- CaF2-type NiSi2, (001) in-plane biaxial strain of +2%, no out-of-plane cell relaxation: DFT (PBEsol) min. optical phonon freq. at Γ (imag. as negative) 284.2 cm^-1, phonon-limited basal-plane resistivity at room temperature 11.08 μΩ cm, phonon contribution to the c-axis resistivity at room temperature 11.50 μΩ cm, dimensionless electron–phonon coupling λel-ph 0.286, electron mean free path at room temperature 12.46 nm [experiment: unstrained NiSi2 (Fm-3m): resistivity 50 μΩ cm (295 K), resistivity 50 μΩ cm]
- tetragonal intermetallic HoMgSn (space group I4/mmm): r2SCAN meta-GGA real relative permittivity (n² − k²) at 633 nm 6.8, Im(ε) at 633 nm 15
- full-Heusler AsCo2Mn: r2SCAN meta-GGA ε2^inter(0.5 eV) 20, ε2^inter(0.75 eV) 7.2, ε2^inter(1 eV) 4.5, ε2^inter(1.25 eV) 4.6, ε2^inter(1.5 eV) 5.8, ε2^inter(2 eV) 9.6
- tetragonal MgHgSe2 (magnesium mercury selenide) (space group I-42d): DD-r2SCANH with spin-orbit coupling calculated band gap Eg 1.9 eV
- monoclinic SrAgBiTe3 (strontium silver bismuth telluride) (space group P2_1/m): r2SCAN+rVV10 electron effective mass along b 0.12 m₀, electron effective mass along a direction 3° from [100] 0.38 m₀, effective electron mass at 3° to the ab-plane normal 4.7 m₀
- triclinic LiAlGe6 (lithium aluminum germanide) (space group P-1), (01-1) surface plane: r2SCAN+rVV10 surface energy per unit area 1.0 J/m^2
- Li2ZnTe2 (space group Fdd2), carriers: both: HSE06 hybrid DFT minimum vertical separation between the two highest valence bands near the VBM (HSE06) 0.05 eV, HSE06 density-of-states mass max(mde, mdh) 0.64 m₀
- Co3Hf on amorphous HfO2: r2SCAN meta-GGA (remark: a learned potential made the glass) separated-electrode WF 3.874 eV, unrelaxed work of separation 2.875 J/m^2
- Ba2CaPt7Al2 (space group R-3m): r2SCAN meta-GGA (remark: metallic, and in good metals electrons carry most of the heat) Pugh's ratio B/G 2.55, longitudinal sound velocity 3.81 km/s, transverse elastic wave velocity vt 1.94 km/s, mean sound speed 2.17 km/s, characteristic Debye temperature Θ 239 K, lower limit of lattice thermal conductivity 0.59 W m⁻¹ K⁻¹
- NaGaO2 (space group R-3m): r2SCAN meta-GGA avg. Bader vol. (Na) 7.5 Å³, avg. Bader vol. (Ga) 7.2 Å³, avg. Bader vol. (O) 13.1 Å³
- rhombohedral Bi2GeSe4 (space group R3m): r2SCAN+rVV10 V/N 27 Å^3/atom
- Ti2Mo2S7Te (space group P3m1), neutral S vacancy (site 4 of 7), 36-atom cell: PBEsol+DMFT largest screened d-shell local moment in the paramagnetic phase 0.304 μ_B, largest unscreened (instantaneous) d-shell local moment 1.780 μ_B